ZnGe4S5 (P3m1, no. 156); HSE06; calculated least direct gap 1.56 eV
wollastonite (CaSiO3) (P-1); HSE06; calculated least direct gap 6.82 eV
Zn4Al4Mo3O16 (P6_3mc, no. 186); HSE06; calculated least direct gap 3.08 eV
PrLuO3 (Pnma); HSE06 (remark: 4f levels left out); calculated least direct gap 6.17 eV
Ba4GeTe2 (Cmcm, no. 63); HSE06; calculated least direct gap 0.61 eV
BH3 (P2_1/c, no. 14), spin-unpolarized; PBE; calculated least direct gap 5.51 eV
KLiSe (P4/nmm, no. 129); HSE06; calculated least direct gap 3.56 eV
Tl3SbO3 (R3m, no. 160); HSE06; calculated least direct gap 2.66 eV; density 8.00 g/cm³; energy above competing phases 160 meV/atom
beta-TaON; PBE; calculated least direct gap 2.19 eV [observed: smallest direct gap 2.67 eV (powder, optical)]
BaCuSe2 (Cmce, no. 64); HSE06; calculated least direct gap 0.85 eV
Rb2YInF6 (Fm-3m); HSE06; calculated least direct gap 4.39 eV
Cs3CoO3(O3) (C2/m, no. 12); r2SCAN+U; calculated least direct gap 1.09 eV
NiPdPt2S4 (Cmmm); HSE06; calculated least direct gap 1.23 eV
Cu3TaTe4 (P-43m, no. 215); HSE06; calculated least direct gap 2.25 eV; calculated band gap with spin-orbit coupling 1.60 eV
MgHfF6 (Fm-3m, no. 225); HSE06; calculated least direct gap 9.75 eV
cubic antiperovskite Sr3SbN; r2SCAN+rVV10; calculated least direct gap 0.51 eV [observed: band gap 1.15 eV (powder, diffuse reflectance)]